Computed values

With PBEsol, we obtain for tantalum monophosphide (TaP) (I4_1md) (at 2 GPa) a compression modulus of 228 GPa. As measured, TaP (I41md) at ambient pressure has a bulk modulus of 225 GPa (synchrotron XRD in a diamond anvil cell).
Calculations on ordered LiI0.75Cl0.25 (Pm-3m) with PBEsol yield an electron band mass of 0.38 mₑ.
Calculations on Pd2Dy3Si3 (Cmcm) with PBE yield a formation energy from the elements of -0.95 eV per atom.
Calculations on fluorite-type PtAl2 (Fm-3m) with linear response in PBEsol yield an EPC constant λ of 0.40.
With r2SCAN, we obtain for Bi2GaReO8 (Pm) an E_compound − E_competing phases of 33 meV/atom.
With PBEsol, we obtain for Ta2AgAl5 (P4/mmm) a lowest optical phonon frequency at Γ (imaginary shown as negative) of 27.49 1/cm.
Calculations on NiO (Fm-3m) with PBE+U yield a mass density of 6.46 g/cm³. Experimentally, NiO (Fm-3m) has a density of 6793 kg/m³, or 6.793 g/cm³ (NaCl type).
With r²SCAN+U+rVV10, we obtain for MnBrCl (P2_12_12_1) a maximum local magnetic moment of 4.49 μB, a magnetization of 0.00 T and an energetic preference for ferromagnetism over the lowest-lying alternative ordering of -29 meV per magnetic atom.
Calculations on SnNaAs (P6_3mc) with r²SCAN+rVV10 yield a mass density of 4.47 g/cm³, an E_compound − E_competing phases of -23 meV/atom and an atomization energy per atom of 2.97 eV per atom.
With HSEsol, we obtain for Mg2SiSe4 (Fd-3m) a theoretical minimum direct band gap of 0.888 eV.
Calculations on CmTaO4 (C2/c) with HSE06 yield a theoretical minimum vertical gap between the valence and conduction bands of 5.53 eV.
Calculations on ZrBrCl4 (C2) with HSE06 yield a theoretical minimum vertical gap between the valence and conduction bands of 3.00 eV.